We ran PBEsol on CaPAsO6 (P312, #149) and found that its V/N is 11 Å³ per atom.

We ran r2SCAN on Ga3O3N (Ima2, #46) and found that its V/N is 10 Å³ per atom.

When Sc4ZrN2 (R3m) is calculated with r2SCAN, the V/N is 17 Å³ per atom.

When zinc-blende AlP is calculated with r2SCAN, the V/N is 21 Å³ per atom.

In the lab, InSb (F-43m) shows a volume of 33.98 Å³/atom (diffraction). We ran r2SCAN on InSb (P42/mnm) and found that its V/N is 37 Å³ per atom.

Measurements on unstrained PbO2 (P42/mnm) find a volume of 13.87 Å³/atom (diffraction). We ran PBEsol on PbO2 (I4/m, #87) (-3% uniaxial strain along [110]) and found that its V/N is 17 Å³ per atom.

When Sr3LaAu4 (Im-3m) is calculated with r2SCAN, the V/N is 27 Å³ per atom.

We ran r2SCAN on CuNiZrTe3 (C2/m) and found that its V/N is 25 Å³ per atom.

We ran MACE-MPA-0 (machine-learned potential) on Cs2KCo3Se6 (C2/m, #12) (-2.4% biaxial strain in the (100) plane) and found that its V/N is 23 Å³ per atom.

We ran LDA on In2SbAs (P-4m2) and found that its V/N is 31 Å³ per atom.

We ran PBEsol on Ca2ZrS2Se2 (I4/mmm, #139) (at 1 GPa) and found that its V/N is 25 Å³ per atom.

We ran r²SCAN+rVV10 on Ca2ZnBiSb (Pmmn, #59) and found that its V/N is 29 Å³ per atom.